First-principles data

Crystal & Symmetry & System & Theory & Remark & Result & observed \\
\hline
Pb2SnGeTe4 & Cm & - & HSE06 & - & calculated least direct gap 0.82 eV & - \\
LaNi3Ga2 & P6/mmm & - & r2SCAN & - & quadrupole coupling size (Ni) 4.18 MHz; highest NQR line (Ni) 2.11 MHz; field gradient Vzz (Ga) -7.78 ×10²¹ V/m²; field gradient's asymmetry (Ga) 0.00; quadrupole coupling size (Ga) 32.1 MHz; highest NQR line (Ga) 16.1 MHz & - \\
NiRh₆Cu & C2/m & - & r2SCAN & - & log moment slope with log volume 1.90; hydrostatic bulk modulus 253 GPa & - \\
MgAs4 & P41212 & - & r2SCAN & - & largest longitudinal e 0.00 C/m²; largest longitudinal d 0.0 pC/N; largest shear d 3.1 pC/N; size of hydrostatic d 0.0 pC/N; largest longitudinal g 0.0 mV m/N; largest thickness coupling k2 0.0 % & - \\
La₂RuIrGe₄ & Amm2 & - & r2SCAN & - & elastic constant (C11) 160 GPa; elastic constant (C12) 72.7 GPa; elastic constant (C13) 94.3 GPa; elastic constant (C22) 153 GPa; elastic constant (C23) 77.7 GPa; elastic constant (C33) 196 GPa & - \\
AuRhF₆ & C2/m & - & r2SCAN+rVV10 & - & mean electron effective mass 1.30 m_e & - \\
K₃ScTe₃ & C2/m & - & r2SCAN+rVV10 & - & hole mass (at 18° from the normal to the bc plane) 1.8 m_e; hole mass (along b) 2.3 m_e; hole mass (at 18° from c) 11 m_e & - \\
CaThGa3 & Cmcm & - & r2SCAN & - & permittivity at 633 nm (ε1) 3.9; permittivity at 633 nm (ε2) 21 & - \\
CaAl₂S₄ & I422 & - & an estimate of Ce³⁺'s light (r2SCAN+U ΔSCF and a learned potential's force constants, scaled to measurement) & - & estimated energy of Ce³⁺'s 5d-4f emission 3.15 eV & - \\
NaCuS & Cmcm & - & r2SCAN & - & mean electron effective mass 0.17 m_e & - \\
Ca₂CoCuN & P4/mmm & - & r2SCAN & - & interband ε2 (3 eV) 9.7; interband ε2 (5 eV) 3.7 & - \\
Bi3SbSe6 & P21/m & 121Sb Mössbauer spectrum & r2SCAN+rVV10 & - & isomer shift against InSb (Sb) -5.84 mm/s; quadrupole coupling (Sb) 6.85 mm/s; field gradient Vzz (Sb) -15.6 ×10²¹ V/m²; field gradient's asymmetry (Sb) 0.14 & - \\
SrCa2Te3 & P-3m1 & - & PBEsol & - & mean electron effective mass 0.33 m_e & - \\
MgZrNi2Bi2 & I-42d & (110) surface, ending in MgZrNi2Bi2 over MgZrNi2Bi2 & r2SCAN & - & outer atoms move out from slab middle (Mg) -0.11 Å; outer atoms move out from slab middle (Zr) -0.14 Å; outer atoms move out from slab middle (Bi) 0.21 Å & - \\
Mn₂CoGe & Imm2 & - & r2SCAN & - & volume 13.1 Å³/atom & - \\
amorphous SiLaOxNy (Si:La = 54:46, O:N = 60:40) & - & - & a learned potential & - & density 4.748 g/cm³; number density 69.758 atoms/nm³; mean coordination of the cations 5.449 & - \\
LaYTl₂Te₄ & P2/m & - & PET-MAD-S 1.6 (machine-learned potential) & - & bulk modulus 29 GPa & - \\
InGa₃O₆ & Cm & - & r2SCAN & signs depend on the cell's orientation & ions' part of the Pockels coefficient (r31) -4.70 pm/V; ions' part of the Pockels coefficient (r21) -3.33 pm/V; ions' part of the Pockels coefficient (r51) 2.19 pm/V; ions' part of the Pockels coefficient (r33) 2.04 pm/V; ions' part of the Pockels coefficient (r13) 1.67 pm/V; ions' part of the Pockels coefficient (r11) -2.39 pm/V & - \\
CdSe & R3m & - & r2SCAN+rVV10 and r2SCAN & signs depend on the cell's orientation & piezoelectric strain coefficient (d15) -11.2 pC/N; piezoelectric strain coefficient (d22) 1.3 pC/N; piezoelectric strain coefficient (d31) -3.8 pC/N; piezoelectric strain coefficient (d33) 7.2 pC/N & - \\
chalcopyrite BeSiN₂ & I-42d & beryllium vacancy defect & HSE06 & - & transition level above valence band (-1/-2) 2.28 eV; transition level below conduction band (-1/-2) 2.59 eV & - \\
NaCuMo2N4 & R-3m & - & r2SCAN+rVV10, from the optical spectrum & - & plasma energy of the free electrons 3.33 eV & - \\
SrZnIn₂ & Cmcm & - & r2SCAN & - & mean Bader charge (Sr) 1.38 e; mean Bader charge (Zn) -0.44 e; mean Bader charge (In) -0.47 e & - \\
CsPd2F5 & Imma & - & r2SCAN & - & shear modulus 12.9 GPa; Young's modulus 35.0 GPa; Poisson ratio 0.35; density 5.32 g/cm³; hydrostatic bulk modulus 36.7 GPa; universal anisotropy index 2.5 & - \\
K₃HPo & Pm-3m & - & r2SCAN+rVV10 & - & mean Bader basin volume (K) 23.2 Å³; mean Bader basin volume (H) 16.6 Å³; mean Bader basin volume (Po) 69.2 Å³ & - \\
ZnBe₂Te₃ (101) & Cc & - & r2SCAN+rVV10 & - & surface energy 0.52 J/m2 & - \\
RhCu₂Zn₅ & I4/mmm & - & r2SCAN & - & reflectance (450 nm) 48 %; reflectance (550 nm) 54 %; reflectance (633 nm) 74 %; reflectance (650 nm) 74 % & - \\
CrCo6Al5 & Cmmm & - & r2SCAN & - & log moment slope with log volume 1.99; hydrostatic bulk modulus 184 GPa & - \\
1L-CF/1L-Bi₂Se₃ & - & - & HSE06 with r2SCAN's spin-orbit shift & - & calculated upper sheet's gap 4.91 eV & - \\
Mn6Ni16P7 & Fm-3m & - & r2SCAN & - & largest atomic moment 3.81 μB; magnetisation 0.00 T; size of the spin polarisation at Fermi level 0.00 %; lead of parallel spins over the best other order -9 meV per magnetic atom & - \\
monoclinic Cu₂SiS₃(010) covered by cubic ScS(100) & - & - & r2SCAN+rVV10 with HSE06 band edges & this method failed a lab check: a barrier's change between two metals on one substrate & electron barrier 1.26 eV; hole barrier 1.24 eV & - \\
ilmenite FeTiO3 & R-3 & - & LDA & - & volume 9.8 Å³/atom & volume 10.53 Å³/atom (diffraction) \\
LiZn₂AlO₄ & I-42m & - & r2SCAN & - & hole mass (harmonic mean over directions) 1.072 m_e & - \\